Computed values

## Ta3NiC (Cmcm)
r²SCAN results
states at the Fermi level: 0.71 per eV per atom

## Ca₃LaIr intermetallic (C2/m)
r²SCAN results
energy above hull: 14 meV/atom
cohesive energy: 3.80 eV/atom
density: 4.31 g/cm³
formation energy with spin-orbit coupling: -0.322 eV/atom

## NaCaSnBrCl₄ (Cm)
r²SCAN results
electronic permittivity by r2SCAN: 3.75

## PaHTe (P6̄m2)
r²SCAN results
theoretical band gap: 0.00 eV

## Ti₂TeS₆ (C2/m)
r2SCAN+rVV10 results
energy above hull: 64 meV/atom
cohesive energy: 4.39 eV/atom
density: 3.55 g/cm³
formation energy with spin-orbit coupling: -0.963 eV/atom

## luzonite-type In₃GaAs₄ (P4̄3m)
HSE06 results
theoretical least direct gap: 0.58 eV
theoretical band gap with spin-orbit coupling: 0.46 eV
measured: In0.75Ga0.25As (alloy, F-43m): band gap 0.57 eV (12 K, band-to-band photoluminescence peak); In3GaAs4 (alloy, F-43m): band gap 0.57 eV (13 K, photoluminescence)

## V (110)–LiF (001) (rock salt type) interface
r2SCAN+rVV10 results
spacing: 2.44 Å

## calcium copper scandium telluride (CaCuScTe₃) (P2₁/m)
r2SCAN+SOC results
remark: The undoped crystal's own electrons and holes change the coefficient by 10 μV/K or more up to 10¹⁹ per cm³ at 600 K and up to 10²⁰ at 900 K, and the second set's often at heavier doping and lower temperature too. Those values, of which some even have their sign reversed, hang on the gap, and on giving electrons and holes the same relaxation time. r2SCAN usually makes a gap too narrow. HSE06 gives these bands a gap of 0.70 eV
undoped conductivity over relaxation time (third, 300 K): 0.0030 ×10¹⁸ per Ω m s
undoped conductivity over relaxation time (third, 600 K): 0.093 ×10¹⁸ per Ω m s
undoped conductivity over relaxation time (third, 900 K): 0.35 ×10¹⁸ per Ω m s

## rubidium gallium sulfide (RbGa₃S₅) (P2₁/c)
r2SCAN+rVV10 results
bulk over shear modulus: 1.94
longitudinal sound speed: 3.35 km/s
transverse sound speed: 1.85 km/s
mean sound speed: 2.06 km/s
Debye temperature: 211 K
minimum lattice thermal conductivity: 0.46 W/(m K)

## NaIn (Fd-3m)
r²SCAN results
remark: metallic, and in good metals electrons carry most of the heat
electronic thermal conductivity by Wiedemann Franz at 300 K: 26 W/(m K)
bulk over shear modulus: 1.62
longitudinal sound speed: 3.32 km/s
transverse sound speed: 1.93 km/s
mean sound speed: 2.14 km/s
Debye temperature: 220 K
minimum lattice thermal conductivity: 0.47 W/(m K)

## Ba₃B₆O₁₁F₂ (P2₁)
r²SCAN results
remark: signs depend on the cell's orientation
ions' part of the Pockels coefficient (r22): -0.71 pm/V
ions' part of the Pockels coefficient (r61): 0.31 pm/V
ions' part of the Pockels coefficient (r12): 0.13 pm/V
ions' part of the Pockels coefficient (r32): 0.25 pm/V
ions' part of the Pockels coefficient (r63): 0.19 pm/V
ions' part of the Pockels coefficient (r41): 0.09 pm/V

## Sr₆MnSc(BO₃)₆ (P1̄)
Boltzmann equation in r2SCAN+U results
share of the lattice thermal conductivity that is tunnelling between modes at 300 K by the Boltzmann equation in r2SCAN+U: 17.45 %
mean width of the phonons, as a share of their frequency, at 300 K by the Boltzmann equation in r2SCAN+U: 2.33 %

## lead cadmium sulfide (Pb₃CdS₄) (Imm2), (100) slab, thickness t = 8.1 Å
HSE06 results
mean distance to the nearest neighbour: 2.583 Å
distance between the film's outermost nuclei: 9.180 Å
shortest distance between two atoms: 2.446 Å

## strontium aluminum silicide (Sr₂Al₂Si) (C2/m)
r²SCAN results
shear modulus: 33.1 GPa
Young's modulus: 79.4 GPa
Poisson ratio: 0.20
density: 3.06 g/cm³
hydrostatic bulk modulus: 43.2 GPa
universal anisotropy index: 0.41

## Ga₃O₃(AsO₄) (R3m)
r²SCAN results
field gradient Vzz (Ga): -4.73 ×10²¹ V/m²
field gradient's asymmetry (Ga): 0.30
quadrupole coupling size (Ga): 19.6 MHz
highest NQR line (Ga): 9.93 MHz
field gradient Vzz (As): 8.14 ×10²¹ V/m²
field gradient's asymmetry (As): 0.00

## HfTiCN (R3m)
SevenNet-0 (machine-learned potential) results
volume: 11.1 Å³/atom